Computed values

crystal	space group	system	theory	remark	result	expt.
Sr3Ga2Al2	#12	Al-site Tl, 1 out of 8	mBEEF	doubtful: it includes the strain energy of another functional's geometry	energy of substitution -0.10 eV	-
Mg4TeSe3	#186	-	HSE06 hybrid DFT	doubtful: it includes the strain energy of another functional's geometry	E_mix (ref. MgTe and MgSe, both P63mc) 10.70 meV/atom	-
Ba2YInTe5	#36	-	r2SCANh	-	theoretical smallest direct band-gap energy Eg,dir 1.60 eV	band gap = 1.36 eV (powder, diffuse reflectance)
TaMo4Se10	#1	-	r2SCAN+rVV10	-	bulk elastic modulus 52 GPa	-
rock-salt LaAs(111)	#225	a half layer of La termination above As	r2SCAN+rVV10	-	surface energy 1.64 J/m²	-
amorphous 56.5HfO2·30.5ZrO2·7.3Al2O3·5.6Nb2O5	-	-	r2SCAN meta-GGA	a learned potential made the glass	static relative permittivity εr 17.925	-
Cs4La3PaS8	#166	-	r2SCAN+rVV10	-	electric field gradient Vzz at La 7.28 ×10²¹ V/m²; ηQ(La) 0.10; magnitude of the La quadrupole coupling constant 36.3 MHz; highest NQR transition frequency for La 7.76 MHz	-
LaIn2GaBr6	#146	-	r2SCAN+rVV10	-	energy above hull (E_hull) 114 meV/atom; cohesive energy (E_coh) 3.38 eV per atom; crystallographic density Dx 4.27 g/cc	-